We ran DFT (PBEsol) on hcp Mg (P63/mmc) (+1% biaxial strain in the (0001) plane) and found that its resistivity at 300 K is 4.0 μΩ cm. In the lab, unstrained Mg (HCP, P63/mmc) shows a resistivity of 4.5 μΩ cm (298 K).
We ran DFT (r2SCAN) on LiHfSiAs (P4/nmm) and found that its resistivity at 300 K is 16.4 μΩ cm.
We ran DFT (PBEsol) on AlB2-type B<sub>2</sub>V (at 15 GPa) and found that its resistivity at 300 K is 6.1 μΩ cm. As measured, B2V (P6/mmm) at ambient pressure has a resistivity of 16 μΩ cm.
We ran DFT (r2SCAN) on rock-salt ZrN (Fm-3m) (-1% biaxial strain in the (001) plane) and found that its resistivity at 300 K is 13.7 μΩ cm. In the lab, unstrained ZrN (NaCl type, Fm-3m) shows a resistivity of 13.6 μΩ cm (298 K).
When Th3CdN (Pm-3m) is calculated with DFT (PBEsol), the resistivity at 300 K is 17.3 μΩ cm.
When AlB2-type B<sub>2</sub>Ta (P6/mmm, #191) (-3.6% uniaxial strain along [11-20], other dimensions held) is calculated with DFT (r2SCAN), the resistivity at 300 K is 9.7 μΩ cm. Measurements on unstrained B2Ta (P6/mmm) find a resistivity of 33 μΩ cm (298 K).
When CNb<sub>2</sub>S MAX phase is calculated with DFT (PBEsol), the resistivity at 300 K is 27.4 μΩ cm.
We ran DFT (PBEsol) on MoW<sub>2</sub> (P-3m1, #164) (on the lattice of TiW2) and found that its resistivity at 300 K is 5.3 μΩ cm.
When C<sub>2</sub>NbZr (P4/mmm, #123) (1 + 1 superlattice) is calculated with DFT (r2SCAN), the resistivity at 300 K is 26.3 μΩ cm. Measurements on Zr0.5Nb0.5C (alloy, Fm-3m) find a resistivity of 68 μΩ cm (before irradiation).
We ran DFT (r2SCAN) on Li<sub>3</sub>Zn<sub>2</sub> (R-3m, #166) and found that its resistivity at 300 K is 14.5 μΩ cm.
We ran DFT (r2SCAN) on Be (P63/mmc) (at 10 GPa) (remark: doubtful) and found that its resistivity at 300 K is 2.5 μΩ cm. In the lab, Be (α hcp, P63/mmc) at ambient pressure shows a resistivity of 4 μΩ cm (293 K).
We ran DFT (r2SCAN) on MgOsSc<sub>2</sub> (P4/mmm, #123) and found that its resistivity at 300 K is 15.6 μΩ cm.
We ran DFT (PBEsol) on CaF2-type CoSi<sub>2</sub> and found that its resistivity at 300 K is 9.1 μΩ cm. In the lab, CoSi2 (Fm-3m) shows a resistivity of 15 μΩ cm (single crystal, 298 K, high residual resistivity from defects).
When AlB2-type B<sub>2</sub>Nb (P6/mmm, #191) (at 6 GPa) is calculated with DFT (PBEsol), the resistivity at 300 K is 7.7 μΩ cm. In experiments on B2Nb (hexagonal, P6/mmm) at ambient pressure, the resistivity is 32 μΩ cm.
When Al (-1% biaxial strain in the (110) plane) is calculated with DFT (r2SCAN) (remark: doubtful: the k-mesh, or the interpolation on it, may be too coarse), the resistivity at 300 K is 2.0 μΩ cm. Measurements on unstrained Al (fcc, Fm-3m) find a resistivity of 2.66 μΩ cm (300 K, eddy current conductivity).
We ran DFT (r2SCAN) on B1 SY (-0.8% biaxial strain in the (001) plane) and found that its resistivity at 300 K is 23.3 μΩ cm.